Computed values

| crystal | symmetry | case | theory | remark | result | observed |
|---|---|---|---|---|---|---|
| monoclinic C6H6N2OTe2 | P21 | - | rVV10 | - | average volume per atom 12.3 Å^3/atom | - |
| tetragonal Sc4TiPd5 | P4/mmm | - | r2SCAN | - | compression modulus 126 GPa | - |
| orthorhombic Rb2CdPb | Cmcm | - | HSE06+D3 | - | magnetic moment per atom 0.00 Bohr magnetons per atom | - |
| orthorhombic La5AuSn2 | Pbam | - | r2SCAN | - | electronic DOS at the Fermi energy 0.61 per eV per atom | - |
| a-La0.1818Si0.1818O0.6364 | - | S substitutional on O | HSE06 | this method missed its lab check; a learned potential made the glass | standard deviation over sites of the vertical charge transition level above the VBM, charge +2 to +1 0.28 eV; standard deviation over sites of the vertical charge transition level above the VBM, charge +1 to 0 0.48 eV; standard deviation over sites of the vertical charge transition level above the VBM, charge -1 to 0 0.79 eV | - |
| Zr2PdZn16 | R3m | - | r2SCAN | - | average partial charge on zirconium by Bader partitioning 1.48 e; average partial charge on palladium by Bader partitioning -0.77 e; average partial charge on zinc by Bader partitioning -0.14 e | - |
| cubic La3Ga5O12 | Ia-3d | at T = 600 K | r2SCAN | - | κ_lat without phonon-isotope scattering 3.7 W/m·K; isochoric volumetric heat capacity 3.05 MJ/(m³ K); heat-capacity-weighted anharmonic phonon linewidth as a percentage of frequency 4.2; percentage ratio of third-order to harmonic forces under classical thermal sampling 22 | - |
| BaZnCl4 | Pbcn | - | r2SCAN+rVV10 | - | average volume per atom 27.9 Å^3/atom | volume = 28.37 Å³/atom (diffraction) |
| MgPd5Ga2 | I4/mmm | - | r2SCAN | - | E_f -0.60 eV/atom | - |
| cubic Cs2CrBr6 | Fm-3m | - | r2SCAN+U+rVV10 | - | unscreened plasma frequency 1.26 eV; r.m.s. Fermi speed 1.43 ×10⁵ m/s; ρ0 × λ 47.6 ×10⁻¹⁶ Ω m² | - |
| TiNiCuAl | F-43m | at 12 GPa | PBEsol | - | lowest zone-center optical phonon frequency (negative if imaginary) 156.9 1/cm | - |
| hexagonal Ba3(BO3)(PO4) | P63mc | - | GW (G0W0 from r2SCAN) | - | theoretical direct band gap 5.85 eV; renormalisation factor Z at the valence-band maximum 0.78; Z_CBM 0.87; theoretical E_gap with SO coupling 5.86 eV; theoretical direct gap Eg,dir with spin-orbit coupling included 5.86 eV | - |
| NbAs(001) [I41md]/BaI2(100) [Pnma] Schottky contact | - | - | r2SCAN+rVV10 with HSE06 band edges | this method failed a lab check: a barrier's change between two metals on one substrate | hole Schottky barrier 2.63 eV | - |
| tetragonal Hf2Pd9Sb | P4/mmm | - | r2SCAN | - | density of states at the Fermi level with spin-orbit coupling 0.28 per eV per atom | - |
| trigonal LiLaMg2Ge2 | P-3m1 | - | r2SCAN | - | theoretical band gap 0.00 eV | - |
| AlInSbBi | Pmm2 | -2.4% biaxial strain in the (010) plane | LDA | - | E_strained − E_unstrained 10.50 meV per atom; direction-averaged in-plane stress σip (positive for tension) -2.131 GPa | - |